DFT results

LDA predicts that TaMnIrAl [F-43m] (+0.75% uniaxial strain along [111]) (remark: without LO-TO splitting) has a highest-frequency Γ mode without LO–TO splitting of 320 1/cm.
PET-OMat-S (machine-learned potential) predicts that PtNiCr6 [Pm-3, cubic] (remark: without LO-TO splitting) has a highest-frequency Γ mode without LO–TO splitting of 280 1/cm.
PBEsol gives Mn2SrBa2O8 [R-3m, rhombohedral] (+1.5% biaxial strain in the (0001) plane, other dimensions held) (remark: without LO-TO splitting) a highest-frequency Γ mode without LO–TO splitting of 854 1/cm.
rVV10 gives Cu2TeCl6 [R-3, rhombohedral] (remark: without LO-TO splitting) a highest-frequency Γ mode without LO–TO splitting of 248 1/cm.
r2SCAN gives ScCuBaSeS2 [Cmcm, orthorhombic] (remark: without LO-TO splitting) a highest-frequency Γ mode without LO–TO splitting of 310 1/cm.
optB86b-vdW predicts that rock-salt NaBr [Fm-3m] (remark: without LO-TO splitting) has a highest-frequency Γ mode without LO–TO splitting of 142 1/cm. Experiment gives NaBr (Fm-3m) a highest zone-centre phonon of 135 cm⁻¹ (film, far-infrared transmission).
PBEsol predicts that CdRu2Sc3 [P4/mmm, tetragonal] (remark: without LO-TO splitting) has a highest-frequency Γ mode without LO–TO splitting of 307 1/cm.
PET-OMat-S (machine-learned potential) predicts that Cr3Fe [Pm-3n] (remark: without LO-TO splitting) has a highest-frequency Γ mode without LO–TO splitting of 291 1/cm.